Task: estimate the PBEsol+DMFT at 600 K with a fixed double counting, paramagnetic result for WFeB in Pnma (double counting: fixed, kelvin: 600).
Answer: theoretical paramagnetic-phase band gap from dynamical mean-field theory 0.0 eV, DMFT mass enhancement 2.1, Sommerfeld parameter γ per f.u. in dynamical mean-field theory (DMFT) 17.1 mJ/(mol K²), maximum single-axis long-lived local moment of the paramagnetic phase from DMFT 0.8 μ_B and highest DMFT-calculated instantaneous local moment along the quantization axis 1.89 μ_B

Q: What does r2SCAN+rVV10 give for Nowotny–Juza AsCdLi?
A: The density ρ is 5.29 g/cm³, the formation energy with respect to competing phases is -74 meV atom⁻¹ and the E_coh is 2.58 eV/atom.

Q: What does r2SCAN+D4 give for γ-silver(I) iodide?
A: The volume per atom is 35.0 Å³/atom.
In the lab, it shows a volume of 34.31 Å³/atom (diffraction).

Task: estimate the DFT (PBEsol) result for HgMgS2 in P3m1, #156.
Answer: hole eff. mass (directional harmonic avg.) 0.289 m₀, G_Hill 15.93 GPa, VRH Young's modulus 43.80 GPa, elastic constant C11 82.27 GPa and elastic constant C12 51.48 GPa

Q: What does r2SCAN+U give for Co2O4V in Cm, #8?
A: The theoretical minimum direct band gap is 0.21 eV.

Q: What does r2SCAN meta-GGA give for neodymium orthovanadate in I41/amd, #141?
A: The density ρ is 4.93 g/cm³ and the formation energy with respect to competing phases is -252 meV atom⁻¹.

Q: What does DFT (PBEsol) give for Ag2MgNd in R-3m, #166?
A: The density ρ is 7.32 g/cm³ and the density of states at the Fermi level is 0.88 per eV per atom.

Q: What does r2SCAN linear response give for NO4PV2 in Fdd2, #43 (transition: Néel)?
A: The mean-field T_N from linear-response exchange constants is 1052 K, the θ_CW (linear response) is 442 K, the magnon bandwidth from linear-response theory is 502 meV and the spin-wave speed c from linear-response exchange parameters is 35.3 km s⁻¹.